With r²SCAN+rVV10, we obtain for C10H20N2O2 (P-1, #2) a volume of 8 Å³/atom.
With SG4, we obtain for ZrPtNiZn (Imm2, #44) a volume of 15 Å³/atom.
Calculations on Zr5NbRu6 (Immm, #71) with r2SCAN yield a volume of 17 Å³/atom.
Calculations on TiRh3 (Pm-3m) (+3% uniaxial strain along [001]) with rSCAN yield a volume of 14 Å³/atom. In experiments on unstrained TiRh3 (Pm-3m), the volume is 13.96 Å³/atom (diffraction).
Calculations on Sr3Nb4O12 (Im-3m, #229) with r2SCAN yield a volume of 13 Å³/atom.
Calculations on BaSrRhH5 (Imm2, #44) with PBEsol yield a volume of 15 Å³/atom.
Calculations on La2MgAg3Zn4 (P-4m2, #115) with r2SCAN yield a volume of 21 Å³/atom.
Calculations on Cd11In(CN2)12 (C2/m, #12) with B3LYP yield a volume of 14 Å³/atom.
Calculations on TiSiGe (Amm2, #38) (-0.75% equibiaxial strain in (010)) with HISS yield a volume of 15 Å³/atom.
Calculations on Ca2PdPt4Sb3 (P-4m2, #115) with r2SCAN yield a volume of 21 Å³/atom.
With PBEsol, we obtain for perovskite potassium trifluorozincate (Pm-3m, #221) (under 10 GPa pressure) a volume of 12 Å³/atom. In the lab, KZnF3 (Pm-3m) at ambient pressure shows a volume of 13.29 Å³/atom (diffraction).
Calculations on Ca2Cu2Ga3 (C2/m, #12) with r2SCAN yield a volume of 19 Å³/atom.
With SG4, we obtain for Ta3Ir4Cu (Pmmm, #47) a volume of 15 Å³/atom.
With r2SCAN, we obtain for SrMgIn2 (Cmcm, #63) a volume of 28 Å³/atom.
Calculations on Y2S2Se (Immm, #71) with PBEsol yield a volume of 27 Å³/atom.
Calculations on half-Heusler niobium iron antimonide (-3% equibiaxial strain in (001)) with PBEsol yield a volume of 16 Å³/atom.
With r2SCAN, we obtain for orthorhombic perovskite HoGaO3 a volume of 11 Å³/atom.
With r2SCAN, we obtain for Li5TiP3 (C2/c) a volume of 17 Å³/atom.
Calculations on V5Os3B12 (P-6m2, #187) with r2SCAN yield a volume of 9 Å³/atom.
Calculations on LiTaFeGe (F-43m) with r2SCAN yield a volume of 13 Å³/atom.
Calculations on ScPt2Cd (P4/mmm, #123) (under 20 GPa pressure) with PBEsol yield a volume of 15 Å³/atom.
With r²SCAN+D4, we obtain for CaGa3Al (I4mm, #107) (under 4 GPa pressure) a volume of 19 Å³/atom.
With optB88-vdW, we obtain for RbScO2 (R-3m) a volume of 15 Å³/atom. Experimentally, RbScO2 (P63/mmc) has a volume of 14.63 Å³/atom (diffraction).
With r²SCAN+rVV10, we obtain for inverse spinel copper(II) ferrite (Imma, #74) a volume of 10 Å³/atom.
Calculations on Ca2RhIrGe2 (Ibam, #72) with r2SCAN yield a volume of 20 Å³/atom.
With GFN1-xTB (tight binding), we obtain for PbSe2 (Pa-3) a volume of 27 Å³/atom.
With r2SCAN, we obtain for a random alloy of Ir0.133Ga0.867As (F-43m, #216) a volume of 23 Å³/atom.
Calculations on C4H3Cl2NS (P21/c, #14) with HSE06+D3(BJ) yield a volume of 14 Å³/atom. In the lab, C4H3Cl2NS (P21/c) shows a volume of 15.05 Å³/atom (293 K, diffraction).
With r2SCAN, we obtain for CaAgTe2 (P4/mmm, #123) a volume of 29 Å³/atom.
Calculations on ordered Sc0.2Al0.8N (I-4m2, #119) (uniaxial strain ε = -2.25% along [100]) with PET-MAD-S 1.6+D3(BJ) (machine-learned potential) yield a volume of 11 Å³/atom.
Calculations on Pd5In (P2/m, #10) with HSE06 yield a volume of 16 Å³/atom.
Calculations on Ta3Nb2W (Imma) with r2SCAN yield a volume of 18 Å³/atom.